DFT results

formula; space group; system; functional; result; lab value
ordered Mg0.25Zn0.75S; No. 166; -; r2SCAN; calculated smallest direct gap 0.986 eV; Mg0.25Zn0.75S (alloy, P63mc): band gap 3.95 eV (film, 300 K, optical transmission)
NaP3; R-3m; -; PBEsol; lowest optical phonon at the zone centre (negative if imaginary) 63.29 cm⁻¹; -
Lu3InP; No. 221; -; PET-OMAD-S (machine-learned potential); lowest optical phonon at the zone centre (negative if imaginary) 40.37 cm⁻¹; -
A15 Mo3Ge; -; -; PET-OMAD-S (machine-learned potential); "shear modulus (Hill average) 121.6 GPa; Young's modulus (Hill average) 310.9 GPa; elastic constant C11 451.5 GPa; elastic constant C12 124.6 GPa; elastic constant C44 99.62 GPa; highest zone-centre vibration of the computed cell 272.0 cm⁻¹"; -
Cs2Se5; No. 19; without spin polarization; r2SCAN+rVV10; formation energy -0.72 eV per atom; -
antimony sulfoiodide (SbSI); No. 216; -; r2SCAN+rVV10; calculated band gap 1.60 eV; SbSI (phase not stated): optical gap 2.0 eV (approximate, intrinsic absorption edge)
ordered K0.5Li0.5ZnAs; No. 187; -; r2SCAN; formation energy -0.51 eV per atom; -
GaAl2N3; No. 71; uniaxial strain ∥ [100]: +1.6%, transverse dimensions constant; PBEsol; static dielectric constant 27.7; -
MgMnNi2; No. 225; -; r2SCAN; net magnetic moment 1.25 μB per atom; -
VSnSe4; P2/m; sheet, 2 layers; PBE+D3(BJ); "mean distance to the nearest neighbour 2.529 Å; height between the outermost atoms 8.979 Å; mean spacing of the layers 5.823 Å"; -
CaTe2Br; No. 164; -; r2SCAN+rVV10; formation energy -1.22 eV per atom; -
PrMgAu2; No. 194; -; PBEsol, at 300 K with vibrations; volume at 300 K with vibrations by PBEsol 22.36 Å³ per atom; -